* BiSbTe3 (space group P21/m), sheet, 1 layer: r2SCAN+D3(BJ) surface ionization potential (IP) 5.3 eV
* hafnium diselenide (space group P63/mmc), sheet, layer count 2: r2SCAN meta-GGA surface ionization potential (IP) 6.4 eV
* (11-20) Cd1 N1 Sb1 Si1 surface (space group P3m1), 3.9-Å-thick slab: r2SCAN meta-GGA surface ionization potential (IP) 5.1 eV
* (11-20) high-pressure rhombohedral KO3Cl surface, 17.1-Å-thick slab: DFT (PBEsol) surface ionization potential (IP) 6.4 eV
* (11-20) As1 Hg2 I1 surface (space group R3m), 6.7-Å-thick slab: DFT (PBE) surface ionization potential (IP) 5.2 eV
* (11-20) ordered AlP0.5As0.5 surface (space group R3m), 11.8-Å-thick slab: DFT-LDA surface ionization potential (IP) 5.5 eV
* (0 1 0) Ag2 Ba1 S4 Sn1 surface (space group I222), 10.7-Å-thick slab: DFT (PBEsol) surface ionization potential (IP) 5.3 eV
* ordered WSe1.5S0.5, sheet, in-plane εxx = εyy = -1%: DFT (PBE) ionization potential (IP) 5.2 eV
* (10-10) 2H-silicon carbide surface, 10.7 Å slab, dangling bonds saturated with H: HSE06 hybrid DFT surface ionization potential (IP) 5.6 eV
* (0 0 1) ordered Sn0.5Ge0.5 surface (space group Pmma), 6.2 Å slab, dangling bonds saturated with H: DFT-LDA surface ionization potential (IP) 5.0 eV
* alpha-germanium selenide (space group Pnma), sheet, layer count 2: rev-vdW-DF2 surface ionization potential (IP) 4.7 eV [observed: GeSe (orthorhombic (GeS-type, Pnma)): surface ionisation energy 5.47 eV (photoemission)]
* (11-20) S1 Se2 Te1 Zn4 surface (space group P3m1), 8.0-Å-thick slab: DFT-LDA surface ionization potential (IP) 5.8 eV
* (01-12) delafossite-type copper tantalum nitride surface: r2SCAN+rVV10 surface ionization potential (IP) 5.0 eV
* InI (space group Cmcm), sheet, 3 layers: HSE06@PBE surface ionization potential (IP) 5.0 eV
* (10-10) cadmium sulfide surface (space group P63/mmc), 9.9-Å-thick slab: DFT (PBEsol) surface ionization potential (IP) 5.7 eV [observed: CdS (phase not stated): surface ionisation energy 7.26 eV (photothreshold)]
* (0001) Cd2 I3 surface (space group P-3m1): r2SCAN+rVV10 surface ionization potential (IP) 6.0 eV
* AlGaPAs (space group Pmc21), (010) surface, 20.4 Å film: DFT (PBE) surface ionization potential (IP) 5.0 eV
* (0 0 1) lutetium nitride surface (space group Fm-3m), 14.3-Å-thick slab: HSE06 hybrid DFT surface ionization potential (IP) 3.8 eV
* MoSe2, sheet, two layers, parallel, Se over Se: rev-vdW-DF2 ionization potential (IP) 5.5 eV
* tungsten ditelluride, sheet, in-plane εxx = εyy = +0.5%: r2SCAN meta-GGA ionization potential (IP) 4.9 eV
* theta-Al2O3 (space group C2/m), (100) surface, 11.6 Å film: DFT (PBEsol) surface ionization potential (IP) 6.9 eV
* boron nitride (space group P-6m2), sheet, layer count 3: rev-vdW-DF2 surface ionization potential (IP) 5.9 eV
* (1 0 0) niobium oxide dichloride surface (space group C2): r2SCAN+rVV10 surface ionization potential (IP) 6.3 eV
* (10-14) As2 Ba1 Ce1 surface (space group R-3m): r2SCAN+rVV10 surface ionization potential (IP) 3.9 eV